Simulation summary

| Compound | Space group | System | experiment | Functional | Remark | Result |
|---|---|---|---|---|---|---|
| NiCr3Sb4 | P-3m1 | - | - | DFT (r2SCAN) | - | ⟨q_Bader⟩(Cr) 0.72 e; ⟨q_Bader⟩(Ni) -0.20 e; ⟨q_Bader⟩(Sb) -0.49 e |
| 2D heterostructure InSe/HfS2 | - | - | - | HSE06 with r2SCAN's spin-orbit shift | - | theoretical band gap Eg of HfS2 2.007 eV; theoretical band gap Eg of InSe 2.388 eV |
| RhBaP | Cmce | - | - | DFT (r2SCAN) | - | interband contribution to ε2 at 3 eV 6.0; interband contribution to ε2 at 5 eV 5.2 |
| CuRuZr4 | Cmmm | (100) biaxial strain, ε = +0.5% | - | hybrid DFT (HSE06) | - | minimum optical phonon frequency ω_min at the Γ point (imaginary modes negative) 107.0 1/cm |
| rutile CoF2 | - | - | shear modulus = 39.2 GPa (single crystal, Voigt-Reuss-Hill average of measured single-crystal constants), Poisson's ratio = 0.347 (rutile, 298 K, Hill average from single-crystal elastic constants, ultrasonic pulse) | r2SCAN+rVV10 | - | modulus of elasticity in shear (isotropic) 34.8 GPa; orientation-averaged Young's modulus 95.3 GPa; ν_iso 0.371; single-crystal elastic constant C11 134 GPa; single-crystal elastic constant C12 117 GPa; single-crystal elastic constant C13 102 GPa |
| In2Mg | Cmmm | - | - | DFT (PBEsol) | - | heat of formation -0.04 eV per atom |
| GeSe | R-3m | - | GeSe (Pnma): bulk modulus = 37.9 GPa | r2SCAN+rVV10 | - | incompressibility 33 GPa |
| Co4RhGa5 | P4/mmm | - | - | DFT (r2SCAN) | - | incompressibility 191 GPa |
| CoZnMg14O16 | Pmmm | - | - | r2SCAN+U and HSE06 | - | static k value 10.5 |
| CuSe2O5 | Pbcn | - | - | r2SCAN shifted to the HSE06 gap | - | long-wavelength refractive index 2.02; ion-clamped dielectric constant 4.07; index of refraction at 589 nm 2.09; birefringence in the long-wavelength limit 0.065; birefringence Δn at 589 nm 0.069; Abbe number 17 |
| AlTl3Br6 | Cmc21 | - | - | r2SCAN+rVV10 | - | zz component of the Al electric-field-gradient tensor in its principal axis system 0.66 ×10²¹ V/m²; electric field gradient asymmetry η at the aluminum nucleus 0.67; size of the Al NMR quadrupolar coupling CQ 2.32 MHz; highest pure quadrupole resonance frequency of aluminum 0.649 MHz |
| amorphous Ge22Se62.4Te15.6 | - | - | - | a learned potential | - | mass density (ρ) 4.251 g/cc; number density of atoms 30.061 atoms/nm³; mean coordination number ⟨r⟩ 2.452 |
| MgAg2SiTe4 | I-42m | - | - | DFT (r2SCAN) | - | high-frequency dielectric constant ε∞ (r2SCAN) 8.00 |
| β-K2SO4-type Ba2SiO4 | - | - | - | DFT (r2SCAN) | - | hole Fröhlich coupling constant 9.6; electron Fröhlich coupling constant 3.7 |
| W2CoCl10 | Cc | - | - | r2SCAN+U+rVV10 and HSE06 | - | static k value 7.4 |
| amorphous HfO2–Y2O3 (93.6 mol% HfO2, 6.4 mol% Y2O3) | - | - | - | r2SCAN+rVV10 | a learned potential made the glass | phonon heat capacity Cv(100 K) in the harmonic approximation 0.120 J g⁻¹ K⁻¹; phonon heat capacity Cv(150 K) in the harmonic approximation 0.177 J g⁻¹ K⁻¹; phonon heat capacity Cv(200 K) in the harmonic approximation 0.223 J g⁻¹ K⁻¹; phonon heat capacity Cv(250 K) in the harmonic approximation 0.257 J g⁻¹ K⁻¹; phonon heat capacity Cv(300 K) in the harmonic approximation 0.281 J g⁻¹ K⁻¹; phonon heat capacity Cv(400 K) in the harmonic approximation 0.313 J g⁻¹ K⁻¹ |
| Bi2ZnPd8 | C2/m | - | - | DFT (r2SCAN) | - | DOS(EF) (with SOC) 0.43 per eV per atom |
| PtNi4Co4 | I4/mmm | - | - | DFT (r2SCAN) | - | volume scaling exponent of the magnetic moment 0.46; incompressibility K 226 GPa |
| Cs2TeO4 | Pnma | - | - | DFT (r2SCAN) | - | net magnetic moment μ 0.00 μ_B/atom |
| Lu2HfO5 | Cmcm | - | - | PET-MAD-S 1.6 (machine-learned potential) | without LO-TO splitting | highest-frequency Γ mode without LO–TO splitting 708 1/cm |
| InZnRbAs2 | C2/m | - | - | r2SCAN+rVV10 | - | heat of formation -0.46 eV per atom |
| Tl3Mg2SnCl9 | P-3m1 | - | - | r2SCAN+rVV10 | - | theoretical minimum direct energy gap 3.33 eV; theoretical Eg^SOC 2.93 eV |
| 2D heterostructure In2Se3-up/BiI3 | - | - | - | r2SCAN+rVV10 with HSE06 band edges | this method failed a lab check: barrier for holes | hole barrier from BiI3 into In2Se3-up 0.052 eV |
| ZnO | - | Br interstitial migration, q=+1 | - | hybrid DFT (HSE06) | In r2SCAN a form with the displaced host atom further from the guest, or the host further rearranged, lies up to 0.2 eV below the lowest compact form | E_mig within the (0 0 1) plane 0.60 eV |
| IrInO4 | P21/c | double counting: following, kelvin: 600 | - | r2SCAN+DMFT at 600 K | - | magnetic-ion share of the DMFT DOS at the gap edge where that share is smaller (0 if gapless or if a wide band sets the gap) 0.00 % |
| YCu3Te3 | Pnnm | - | - | DFT (r2SCAN) | - | heat of formation -0.64 eV per atom |
| YBa3B9O18 | P63/m | - | - | r2SCAN shifted to the HSE06 gap | - | threshold energy for direct absorption of 1 per micrometer 7.63 eV; theoretical onset energy in excess of the band gap Eg 0.54 eV; threshold energy for direct absorption of 10 per micrometer 8.31 eV; direct absorption coefficient at 589 nm 0.00 per μm; photovoltaic efficiency limit of a 0.5 μm film from direct optical transitions 0.0 % |
| thortveitite-type Y2Si2O7 | - | Y vacancy diffusion, ion charge: 3, path: the easiest that leads in all three directions | - | r2SCAN on a learned potential's paths | - | activation energy for migration in all three dimensions 3.06 eV |
| GdBi2O4Cl | P4/mmm | at 300 K | - | DFT (r2SCAN) | - | median mean free path Λ of thermal energy carriers 24 nm; median vg (heat carriers) 2.1 km s⁻¹; median lifetime of heat-carrying phonons 12 ps |
| SnNi2BiO6 | R3 | - | - | DFT (r2SCAN) | - | Ni–O nearest-neighbor distance 2.01 Å; Sn–O nearest-neighbor distance 2.05 Å; Bi–O nearest-neighbor distance 2.22 Å |
| Co3Mn | P-6m2 | - | Co0.75Mn0.25 (alloy, Fm-3m): saturation moment per atom = 0.5 μB (magnetisation) | DFT (r2SCAN) | - | net magnetic moment μ 2.21 μ_B/atom |
| HfKS2F | P21/m | Hf vacancy | - | r2SCAN with HSE06 band edges | - | full width at half maximum of the emission band at room temperature for hole capture at charge -4 0.36 eV |